DFT results

[r2SCAN] Y-Nb-Ru compound YNbRu2 (P4/mmm, no. 123): energy above the convex hull = 0.0 meV per atom, cohesive energy (E_coh) = 6.16 eV per atom, N(E_F) = 0.41 per eV per atom, Sommerfeld parameter γ from the bare DOS at E_F = 3.84 mJ/(mol K²), density ρ = 9.04 g/cc
[PBEsol+DMFT] Ag-Co-Ni-Al compound Ag2CoNiAl4 (P4mm, no. 99): electronic specific-heat coefficient γ = 14.312 mJ/(mol K²)
[r2SCAN] Co-Ir compound Co5Ir (C2/m, no. 12): cohesive energy (E_coh) = 5.11 eV per atom, N(E_F) = 0.72 per eV per atom, Sommerfeld parameter γ from the bare DOS at E_F = 10.14 mJ/(mol K²), density ρ = 11.57 g/cc, ΔE_f with SOC = 0.017 eV per atom
[PET-OMAD-S (machine-learned potential)] zinc-blende gallium(III) nitride (GaN) (F-43m, no. 216): average linear CTE at room temperature = 4.085 ppm/°C, macroscopic Grüneisen parameter at room temperature = 0.843, heat capacity C_p at room temperature = 35.94 J/(mol K), entropy (298.15 K) = 33.62 J/(mol K); vs measured: GaN (P63mc): linear thermal expansion coefficient = 5.6 10⁻⁶/K (single crystal, substrate), heat capacity = 35.16 J/(mol K) (300 K, handbook value), standard entropy = 36.5 J/(mol K) (powder, 298 K, heat-capacity calorimetry)